With r2SCAN, we obtain for Zn4ScLa3 (P4/mmm) a real part ε1 of the complex permittivity for 633 nm light of -6.6 and an Im(ε) at 633 nm of 19.

Calculations on SnZr2O6 (P21/c) with r²SCAN+rVV10 yield a formation energy of -3.13 eV per atom.

Calculations on BiCsSeS (R3m) with r²SCAN+rVV10 yield an energy above the convex hull of 15 meV/atom, a cohesive energy per atom of 3.19 eV per atom, a D_calc of 5.92 g/cm³ and an energy of formation including the spin-orbit interaction of -0.833 eV per atom.

With r2SCAN, we obtain for Hg3ZnS2Te2 (Pmm2) (-2.4% biaxial strain in the (001) plane) a ΔE vs. the undeformed cell of 5.120 meV/atom and an average in-plane stress (tensile positive) of -1.211 GPa.

Calculations on Ni3Pd3Ge2Si (P-62m) with r2SCAN yield an electron occupation of the 4p subshell per germanium atom of 2.9, a barycentre of the filled part of the Ge 4p band referenced to the Fermi energy of -4.22 eV, an electron occupation of the 3p subshell per silicon atom of 3.0 and a barycentre of the filled part of the Si 3p band referenced to the Fermi energy of -4.61 eV.

Calculations on MnH2Te2 (C2/m) with r²SCAN+rVV10 yield a degree of transport spin polarisation of 61 %.

Calculations on PtTe (R-3m) (+2.4% [1-100] uniaxial strain, lateral dimensions fixed) with LDA yield a mean density of states in a window of roughly ±0.2 eV centred on EF of 0.474 states/eV per atom and an average band velocity magnitude at EF of 7.734 10⁵ m/s.

With r2SCAN, we obtain for AlInS2 (C2/m) an a-axis length of 10.61 Å, a length of lattice vector b of 5.791 Å and a c of 6.660 Å.

With r2SCAN, we obtain for AgIr4Y5 (P4/mmm) a plasma frequency ωp of 3.88 eV, a root mean square (RMS) electron velocity on the Fermi surface of 6.34 ×10⁵ m/s, a product of resistivity and mean free path of 22.0 ×10⁻¹⁶ Ω m², a ħω_p,min of 3.61 eV, a plasma frequency along the direction where it is highest of 4.00 eV and a best-axis ρλ of 20.4 ×10⁻¹⁶ Ω m².

Calculations on KSbTeSe (P3m1) with r²SCAN+SOC yield an energy separation of the spin-split valence bands of 90 meV, a spin-orbit-induced spin splitting in the conduction band of 16 meV and a conduction-band spin-splitting coefficient α of 0.62 eV Å.

With r2SCAN, we obtain for GaCoFe3 (Cm) (remark: metallic, and in good metals electrons carry most of the heat) a Pugh's ductility index (B/G) of 2.09, a P-wave velocity VP of 5.73 km s⁻¹, a transverse sound velocity of 3.10 km s⁻¹, a mean sound velocity vm of 3.46 km s⁻¹, a T_Debye of 450 K and a κL,min of 1.3 W/mK.

Calculations on VKCsCl6 (Cm) with r²SCAN+U+rVV10 yield a density-of-states mass of conduction electrons of 2.8 mₑ, a Nc at room temperature of 1.2e+20 cm⁻³, a gap to the next-higher conduction band in the same spin channel of 0.06 eV, an energy of the opposite-spin conduction band minimum above the CBM of 0.85 eV, an effective mass of a hole (m*h) of 3.4 mₑ and a mdh* of 2.0 mₑ.

In experiments on unstrained Ag2BaAs2 (I4/mmm), the volume is 23.02 Å³/atom (295 K, diffraction). With MS-B86bl, we obtain for Ag2BaAs2 (I4/mmm) (+1.6% uniaxial deformation along [001]) a V/N of 23.5 Å3/atom.

Calculations on a missing B atom (v_B) in beta-lithium boron nitride with r²SCAN with HSE06 band edges (remark: further charges may be stable) yield a ZPL energy for hole capture by the 0 charge state of 2.63 eV, a structural relaxation energy after a defect of charge 0 captures a hole of 1.03 eV, a mean phonon energy ħω for hole capture at q = 0 of 87 meV, a S (Huang–Rhys, lower bound) for h⁺ capture at q = 0 of 11.8 and a luminescence peak if a centre of charge 0 captures a hole radiatively of 1.60 eV.

With r²SCAN+rVV10, we obtain for SnTe3 (P4/nmm) (P21/m symmetry prior to optimization) a V/N of 31.6 Å3/atom.

With PBEsol, we obtain for the (001) surface of Pd8Al (I4/mmm) (5.8 Å film) a calculated energy band gap of 0.00 eV.